Calculations on triclinic C₉H₂₀Cl₂O₄Ti (P1̄) with HSE06 hybrid DFT yield a theoretical band gap of 4.18 eV. Calculations on SrSnGeO5 (C2/c) with r²SCAN, of the electrons alone, at long wavelengths yield a birefringence of 0.053 and a refractive index of 1.862. Calculations on La5Nb2O12 (C2/m) with r2SCAN meta-GGA yield a largest spin moment within a sphere of 0.20 μB. With r2SCAN meta-GGA, we obtain for monoclinic Ag₂Pd(NO₂)₄ (P2₁/c) a formation energy of -0.23 eV per atom. Calculations on orthorhombic CdBeO₂ (Pna2₁) with r2SCAN meta-GGA yield an elastic constant (C44) of 71.4 GPa, an elastic constant (C55) of 48.1 GPa and an elastic constant (C66) of 74.7 GPa. With HSE06 hybrid DFT, we obtain for trigonal yttrium oxyfluoride a theoretical least direct gap of 6.64 eV and a theoretical band gap with spin-orbit coupling of 6.64 eV. In experiments on it, the band gap is 7.2 eV (powder). With r²SCAN + spin-orbit coupling, we obtain for Ta4Nb3Fe (P4/mmm) an orbital moments (spins along c, Fe) of 0.063 μB and an orbital moments (spins along a, Fe) of 0.062 μB. With r²SCAN+rVV10, we obtain for monoclinic Re(NH₃)₂O(OH)₂·2H₂O (C2) a volume of 7.2 Å³ per atom. With r²SCAN+rVV10, we obtain for amorphous 64.6SiO₂·29.6MgO·5.8Al₂O₃ (remark: a learned potential made the glass) a Cahill-Pohl minimum thermal conductivity at 300 K of 1.2 W/(m K), a Cahill-Pohl minimum thermal conductivity at high temperature of 1.4 W/(m K), a longitudinal speed of sound of 6.32 km/s and a transverse speed of sound of 3.64 km/s. Calculations on a S_N center (5-fold site) in hexagonal magnesium nitride (P6₃/mmc) (site fraction 1/28) with PET-OMat-S+D3(BJ) (machine-learned potential) yield a substitution energy of 0.61 eV. With r2SCAN meta-GGA, we obtain for MgAu5Sb (P4/mmm) a colour CIELAB (L*) of 89, a colour CIELAB (a*) of 2, a colour CIELAB (b*) of 6 and a colour CIELAB (C*) of 7. Calculations on gadolinium orthoferrite (GdFeO₃) with r2SCAN meta-GGA yield a bulk modulus of 190 GPa. In the lab, it shows a bulk modulus of 182 GPa (GdFeO3-type perovskite, isothermal, from high-pressure compression).